| Element | First ionization energy (eV) |
|---|---|
| No | 6.63 |
| Lr | 4.96 |